Simulation summary

Within PBEsol, fully quasi-harmonic, TaH2 (space group P63mc) is found to have an average linear CTE at 300 K from full quasi-harmonic PBEsol calculations of 5.5 ×10⁻⁶ K⁻¹.

Within PBEsol, cubic ScN is found to have an average linear CTE at 300 K from full quasi-harmonic PBEsol calculations of 8.4 ×10⁻⁶ K⁻¹ and a PBEsol percentage of the other modes' thermal expansion cancelled at 300 K by phonons that stiffen on expansion of 0.0 %. As measured, ScN (Fm-3m) has a linear thermal expansion coefficient of 8.4 10⁻⁶/K (face-centred cubic, 293 to 1343 K).

orthorhombic Ba2Pd4GaSn intermetallic (space group Pmm2, orthorhombic) was studied in PBEsol, where its average linear CTE at 300 K from full quasi-harmonic PBEsol calculations equals 13.5 ×10⁻⁶ K⁻¹ and its PBEsol percentage of the other modes' thermal expansion cancelled at 300 K by phonons that stiffen on expansion equals 1 %.

Within PBEsol, HoCoIn5 (space group P4/mmm) is found to have an average linear CTE at 300 K from full quasi-harmonic PBEsol calculations of 16.3 ×10⁻⁶ K⁻¹ and a PBEsol percentage of the other modes' thermal expansion cancelled at 300 K by phonons that stiffen on expansion of 0.0 %.

monoclinic Y2S3 (yttrium sulfide) (space group C2/m, monoclinic) was studied in PBEsol, fully quasi-harmonic, where its average linear CTE at 300 K from full quasi-harmonic PBEsol calculations equals 10.2 ×10⁻⁶ K⁻¹.

Within PBEsol, fully quasi-harmonic, tetragonal NaZnSb (sodium zinc antimonide) (space group P4/nmm, tetragonal) is found to have an average linear CTE at 300 K from full quasi-harmonic PBEsol calculations of 30.5 ×10⁻⁶ K⁻¹. As measured, NaZnSb (P4/nmm) has a linear thermal expansion coefficient of 31.9 10⁻⁶/K (tetragonal PbClF (Cu2Sb) type, 298 to 868 K, high-temperature synchrotron powder XRD).

hexagonal BaAu2 intermetallic (space group P6/mmm, hexagonal) was studied in PBEsol, where its average linear CTE at 300 K from full quasi-harmonic PBEsol calculations equals 15.7 ×10⁻⁶ K⁻¹, its PBEsol percentage of the other modes' thermal expansion cancelled at 300 K by phonons that stiffen on expansion equals 10 % and its mismatch between the PBEsol mean linear thermal expansion coefficient at 300 K and 21 × 10⁻⁶ K⁻¹ equals 6.6 ×10⁻⁶ K⁻¹.

Within PBEsol, tetragonal U2YbON2 (space group I4/mmm, tetragonal) is found to have an average linear CTE at 300 K from full quasi-harmonic PBEsol calculations of 7.1 ×10⁻⁶ K⁻¹ and a PBEsol percentage of the other modes' thermal expansion cancelled at 300 K by phonons that stiffen on expansion of 4 %.

Within PBEsol, half-Heusler TiPtGe (space group F-43m) is found to have an average linear CTE at 300 K from full quasi-harmonic PBEsol calculations of 7.3 ×10⁻⁶ K⁻¹ and a PBEsol percentage of the other modes' thermal expansion cancelled at 300 K by phonons that stiffen on expansion of 0.0 %.

monoclinic AlSiS4 (space group C2/m, monoclinic) was studied in PBEsol, fully quasi-harmonic, where its average linear CTE at 300 K from full quasi-harmonic PBEsol calculations equals 6.6 ×10⁻⁶ K⁻¹.

SrEuTi2O5 (space group P4/mmm) was studied in PBEsol, fully quasi-harmonic, where its average linear CTE at 300 K from full quasi-harmonic PBEsol calculations equals 12.2 ×10⁻⁶ K⁻¹.

cubic Ag6CdZn intermetallic (space group Fm-3m, cubic) was studied in PBEsol, fully quasi-harmonic, where its average linear CTE at 300 K from full quasi-harmonic PBEsol calculations equals 22.6 ×10⁻⁶ K⁻¹.

monoclinic Nb4TaSb2Te2 (space group C2/m, monoclinic) was studied in PBEsol, where its average linear CTE at 300 K from full quasi-harmonic PBEsol calculations equals 8.8 ×10⁻⁶ K⁻¹, its absolute ratio of negative- to positive-Grüneisen mode contributions to thermal expansion at 300 K (PBEsol) equals 0.0 % and its mismatch between the PBEsol mean linear thermal expansion coefficient over 300–1000 K and 8 × 10⁻⁶ K⁻¹ equals 0.8 ×10⁻⁶ K⁻¹.